First-principles data

crystal  symmetry  case  theory  result  experimental value
Cd4SeTeS2  No. 38  -0.8% (100) biaxial strain  r2SCAN meta-GGA  lattice constant a 4.366 Å; lattice constant b 8.592 Å; lattice constant c 12.10 Å; density 5.272 g/cm³; mean distance to the nearest neighbour 2.600 Å; shortest distance from Se to its first shell of neighbours 2.654 Å  -
HgSnS  No. 63  at a pressure of 1 GPa  r²SCAN+rVV10  lattice constant a 3.741 Å; lattice constant b 14.03 Å; lattice constant c 5.832 Å; density 7.623 g/cm³; mean distance to the nearest neighbour 2.698 Å; shortest distance from Hg to its first shell of neighbours 2.916 Å  -
BaGd2ZnO5  No. 62  -  revPBE+D3  lattice constant a 12.462 Å; lattice constant b 5.766 Å; lattice constant c 7.148 Å  a = 12.497, b = 5.776, c = 7.16 Å (diffraction, on the paper's own axes)